Computed values

[r²SCAN] Mn3Sb (P6_3/mmc): shear modulus = 36 GPa, Young's modulus = 91 GPa
[r²SCAN+rVV10 with HSE06 band edges] I-42d CuAlS2(101) on Pmc21 AlInN2(100) [wurtzite (11-20)]: valence offset (film less substrate) = -0.0205 eV, conduction offset (film less substrate) = 0.600 eV
[r²SCAN] NaPTeO5 (P-1): computed band gap = 4.28 eV [experiment: band gap 3.83 eV (powder, 298 K, UV-vis-NIR diffuse reflectance)]
[r²SCAN] NbCoGa5 (P4/mmm): wavelength (dip in reflectance) = 400 nm, reflectance (dip in reflectance) = 42 %
[r²SCAN] orthorhombic Ba2SiO4, (001) facet: surface energy = 0.65 J/m2
[HSE] Mn2O3 (Pbca): sizes of the largest moments within atomic spheres (Mn) = 3.40 μB [experiment: ordered moment 4.2 μB (for Mn, 2 K, neutron powder diffraction)]
[r²SCAN+rVV10 with HSE06 band edges] ZnInAsTe (R3m), V_As, in the growth that favours it most (remark: further charges may be stable): formation energy with Fermi level at valence band top (charge -3) = 5.60 eV
[r²SCAN+rVV10] Fd-3m C(110) grown on P4_2/mnm IrO2(100), which rearranged (remark: this method missed its lab check): static permittivity of the film along the normal = 5.82
[r²SCAN] fcc Ca (Fm-3m), (100) surface, ending in Ca over Ca: surface energy = 0.49 J/m2
[GGA-PBEsol] Al2SiTe (I-42d), temperature: 300: lattice thermal conductivity in its best direction at 300 K by the Boltzmann equation in PBEsol = 14.19 W/(m K), mean lattice thermal conductivity with one isotope of each element at 300 K by the Boltzmann equation in PBEsol = 13.99 W/(m K), share of the heat-carrying phonons' scattering that is by four-phonon collisions at 300 K by the Boltzmann equation in PBEsol = 10.5 %, free path beyond which half of the heat is carried at 300 K by the Boltzmann equation in PBEsol = 212.5 nm, lattice thermal conductivity along a at 300 K by the Boltzmann equation in PBEsol = 14.19 W/(m K), lattice thermal conductivity along b at 300 K by the Boltzmann equation in PBEsol = 14.19 W/(m K)
[HSE] ordered Zr0.5Ti0.5Se2 (C2/m): computed least direct gap = 0.46 eV, computed band gap with spin-orbit coupling = 0.27 eV, computed least direct gap with spin-orbit coupling = 0.29 eV
[PET-OMat-S (machine-learned potential)] BaMg4La (F-43m): elastic constant C11 = 29.35 GPa, elastic constant C12 = 24.33 GPa, elastic constant C44 = -0.56 GPa
[r²SCAN shifted to the HSE06 gap + spin-orbit coupling] Tl2U3O8(TeO3)2 (P-1): refractive index at 589 nm (nearly perpendicular to the ab plane) = 1.98, refractive index at 589 nm (at 41° from a) = 2.05, refractive index at 589 nm (at 32° from b) = 2.09
[r²SCAN] CaCuP (I4_1md): states at the Fermi level = 0.26 per eV per atom
[r²SCAN] Bi2V3S6 (P6_3/mcm): elastic constant (C11) = 112 GPa, elastic constant (C12) = 24.7 GPa, elastic constant (C13) = 16.8 GPa, elastic constant (C33) = 172 GPa, elastic constant (C44) = 9.4 GPa
[r²SCAN] ScPd4Ga2Al (R-3m): mean Bader charge (Sc) = 1.63 e, mean Bader charge (Pd) = -1.03 e, mean Bader charge (Ga) = 0.32 e, mean Bader charge (Al) = 1.85 e